Computed values

Zr5CaC3 [#12] / r²SCAN (remark: the magnetic order is undecided) / largest atomic moment: 0.20 μB / size of the spin polarisation at Fermi level: 48 % / lead of parallel spins over the best other order: 0.0 meV per magnetic atom
PbPt6U [#123] / r²SCAN (remark: the magnetic order is undecided) / largest atomic moment: 1.75 μB / size of the spin polarisation at Fermi level: 52 %
Ni2BaSiO6 [#11] / r2SCAN+U (remark: the magnetic order is undecided) / largest atomic moment: 1.63 μB / magnetisation: 0.09 T / lead of parallel spins over the best other order: -35 meV per magnetic atom
Ga2ZnNi9 [#123] / r²SCAN / largest atomic moment: 0.51 μB / magnetisation: 0.30 T / size of the spin polarisation at Fermi level: 58 % / lead of parallel spins over the best other order: 22 meV per magnetic atom
CoFe7 [#123] / r2SCAN+rVV10 / largest atomic moment: 2.81 μB / magnetisation: 2.57 T / size of the spin polarisation at Fermi level: 58 % / lead of parallel spins over the best other order: 180 meV per magnetic atom
GaFe3 [#223] / r²SCAN / largest atomic moment: 2.70 μB / magnetisation: 1.79 T / size of the spin polarisation at Fermi level: 29 % / lead of parallel spins over the best other order: 166.4 meV per magnetic atom [experiment: GaFe3 (Fm-3m): ordered moment 1.5 μB (for Fe, 298 K, site A)]
L12 Mn3Ge [#221] / r²SCAN (remark: the magnetic order is undecided) / largest atomic moment: 3.52 μB / magnetisation: 0.00 T / size of the spin polarisation at Fermi level: 0.00 % / lead of parallel spins over the best other order: -117 meV per magnetic atom [experiment: ordered moment 0.87 μB (powder, for Mn, saturation magnetisation per Mn); Mn3Ge (D0_22, I4/mmm): saturation magnetisation 0.09 T (298 K)]
KNiAl2(PO4)3·2H2O [C2/c] / r2SCAN+U (remark: the magnetic order is undecided) / largest atomic moment: 1.73 μB / magnetisation: 0.09 T / lead of parallel spins over the best other order: 0.0 meV per magnetic atom
Cu3MoO6 [Ia-3] / r2SCAN+U / largest atomic moment: 0.68 μB / magnetisation: 0.00 T / lead of parallel spins over the best other order: -5 meV per magnetic atom
AuZn26O27 [#139] / r2SCANh (remark: the magnetic order is undecided) / largest atomic moment: 0.50 μB / magnetisation: 0.02 T
pyrochlore Mn2Y2O7 / r²SCAN / largest atomic moment: 2.58 μB / magnetisation: 0.58 T / lead of parallel spins over the best other order: 1 meV per magnetic atom [experiment: saturation moment per atom 0.4818 μB (powder, 5 K, magnetization versus field)]
PtMn3N antiperovskite / r²SCAN / largest atomic moment: 3.39 μB / magnetisation: 0.00 T / size of the spin polarisation at Fermi level: 0.00 % / lead of parallel spins over the best other order: -109 meV per magnetic atom
Ni3CuO4 [#65] / r2SCAN+U (remark: the magnetic order is undecided) / largest atomic moment: 1.66 μB / magnetisation: 0.00 T / lead of parallel spins over the best other order: -113 meV per magnetic atom
BaCo2Ge2 [I4/mmm] / r²SCAN / largest atomic moment: 1.30 μB / magnetisation: 0.00 T / size of the spin polarisation at Fermi level: 0.00 % / lead of parallel spins over the best other order: -25.6 meV per magnetic atom
TiCrLaCaO6 [#7] / r2SCAN+U / largest atomic moment: 2.37 μB / magnetisation: 0.00 T / lead of parallel spins over the best other order: -11 meV per magnetic atom
Fe3Cu2S3 [#119] / r²SCAN / largest atomic moment: 3.06 μB / magnetisation: 0.96 T / size of the spin polarisation at Fermi level: 100 % / lead of parallel spins over the best other order: 33 meV per magnetic atom
GaInTi6 [#225] / r²SCAN (remark: the magnetic order is undecided) / largest atomic moment: 0.63 μB / magnetisation: 0.00 T / size of the spin polarisation at Fermi level: 0.00 % / lead of parallel spins over the best other order: -1 meV per magnetic atom
GaNi3Mn [#15] / r²SCAN / largest atomic moment: 3.51 μB / magnetisation: 0.00 T / size of the spin polarisation at Fermi level: 0.00 % / lead of parallel spins over the best other order: -7 meV per magnetic atom
ScSi2O6 [P-1] / r²SCAN (remark: the magnetic order is undecided) / largest atomic moment: 0.57 μB / magnetisation: 0.05 T / lead of parallel spins over the best other order: 0.0 meV per magnetic atom
TaTiSc4C5 [#5] / r²SCAN (remark: the magnetic order is undecided) / largest atomic moment: 0.05 μB / magnetisation: 0.08 T / size of the spin polarisation at Fermi level: 65 %
CoK2O3 [#63] / r²SCAN / largest atomic moment: 2.75 μB / magnetisation: 0.00 T / lead of parallel spins over the best other order: -390 meV per magnetic atom
V2Sc5BeLiN8 [#10] / r²SCAN / largest atomic moment: 1.43 μB / magnetisation: 0.00 T / lead of parallel spins over the best other order: -101 meV per magnetic atom
Cr4C3 [Cmmm] / r²SCAN / largest atomic moment: 1.64 μB / magnetisation: 0.00 T / lead of parallel spins over the best other order: -124 meV per magnetic atom
Mn2SrAs2 [#164] / r²SCAN / largest atomic moment: 4.07 μB / magnetisation: 0.00 T / lead of parallel spins over the best other order: -304.5 meV per magnetic atom [experiment: ordered moment 3.6 μB (trigonal CaAl2Si2-type, for Mn, neutron diffraction)]